Computed values

formula & space group & system & method & remark & result & measured \\
\hline
Ag2SiO3 & P2_12_12_1, orthorhombic & n-type conduction & HSE06 + spin-orbit coupling & - & maximum power factor per unit relaxation time (PF/τ) at 600 K 8.0 ×10¹⁰ W/(m K² s); maximum power factor per unit relaxation time (PF/τ) at 900 K 15 ×10¹⁰ W/(m K² s) & - \\
KAs & P2_12_12_1, orthorhombic & - & r2SCAN and r2SCAN+rVV10 & - & low-frequency dielectric constant 10.0 & - \\
anatase HfO2 & - & - & DFT-HSE06 & - & calculated minimum direct band gap 6.39 eV; calculated electronic band gap E_g with SOC included 6.12 eV; calculated minimum direct band gap with spin-orbit coupling 6.34 eV & HfO2 (monoclinic, P21/c): smallest direct gap 5.61 eV (powder, 300 K, diffuse reflectance); HfO2 (phase not stated): band gap 5.6 eV \\
Sr2IrP & P2_1/m, monoclinic & - & r2SCAN+rVV10 & - & free-carrier plasma energy without interband screening 1.68 eV; minimum unscreened ħω_p over polarizations 0.47 eV; lowest-energy plasmon 12.30 eV; solar absorptance of an opaque sample 60 %; VLT (10 nm film) 44 %; hyperbolic spectral bandwidth Δ(ħω) 0.00 eV & - \\
BaZn(CO3)F2 & P6_3/m, hexagonal & - & DFT-r2SCAN & - & net magnetization 0.00 μ_B/atom & - \\
CsRbAu2 & Amm2 & - & r2SCAN shifted to the HSE06 gap + spin-orbit coupling & - & refractive index along the a axis at 589 nm 3.20; refractive index along the b axis at 589 nm 2.63; n (E ∥ c, λ = 589 nm) 2.53 & - \\
Zr5GaSn3 & P6_3/mcm, hexagonal & (11-20) face & DFT-r2SCAN & - & surface energy σ 1.67 J/m^2 & - \\
C10H16O2 & Cc, monoclinic & - & r2SCAN+rVV10 & - & calculated minimum direct band gap 4.02 eV & - \\
MgCrVO4 & Imma, orthorhombic & start: r²SCAN & G0W0 from r2SCAN & - & spin splitting of the conduction band edge (r2SCAN+G0W0) 1.00 eV; exchange splitting of the valence band maximum from G₀W₀ on top of r²SCAN 1.03 eV & - \\
Tl2GeSe3 & P-1 & +1.5% biaxial strain in the (001) plane & DFT-PBEsol & - & electron effective mass m* 0.49 mₑ & - \\
ScN & P-6m2 & - & DFT-r2SCAN & doubtful & lowest optical-branch frequency at the BZ center (negative for an imaginary mode) -136.3 1/cm & - \\
NaAmNb4O12 & I4/mmm, tetragonal & - & DFT-r2SCAN & - & saturation magnetization 0.29 T & - \\
C12H20N4O12P4 & P-1, triclinic & - & r2SCAN+rVV10 & - & 2p-projected electron count per C site in the occupied bands 2.8; DOS-weighted average of E − E_VBM over occupied C 2p states -4.52 eV; 1s-projected electron count per H site in the occupied bands 0.6; DOS-weighted average of E − E_VBM over occupied H 1s states -5.65 eV; 3p-projected electron count per P site in the occupied bands 1.2; DOS-weighted average of E − E_VBM over occupied P 3p states -5.20 eV & - \\
MgGa2Al & P4/mmm, tetragonal & - & DFT-r2SCAN & - & absorptive part of the interband relative permittivity at 0.5 eV 38; absorptive part of the interband relative permittivity at 0.75 eV 32; absorptive part of the interband relative permittivity at 1 eV 47; absorptive part of the interband relative permittivity at 1.25 eV 51; absorptive part of the interband relative permittivity at 1.5 eV 34; absorptive part of the interband relative permittivity at 2 eV 26 & - \\
Zr-Ca-B-P metallic glass (19 at.% Ca, 7 at.% B and 5 at.% P, balance Zr) & - & - & DFT-r2SCAN & a learned potential made the glass; the alloy has partly unmixed & harmonic vibrational heat capacity per unit mass at 100 K 0.232 kJ/(kg K); harmonic vibrational heat capacity per unit mass at 150 K 0.279 kJ/(kg K); harmonic vibrational heat capacity per unit mass at 200 K 0.302 kJ/(kg K); harmonic vibrational heat capacity per unit mass at 250 K 0.314 kJ/(kg K); harmonic vibrational heat capacity per unit mass at 300 K 0.322 kJ/(kg K); harmonic vibrational heat capacity per unit mass at 400 K 0.330 kJ/(kg K) & - \\
CdZn2Te3 & Cc, monoclinic & native tellurium interstitial & DFT-HSE06 & - & (1+/0) thermodynamic transition level above the valence band edge 0.33 eV; (1+/0) thermodynamic transition level below the conduction band edge 1.68 eV & - \\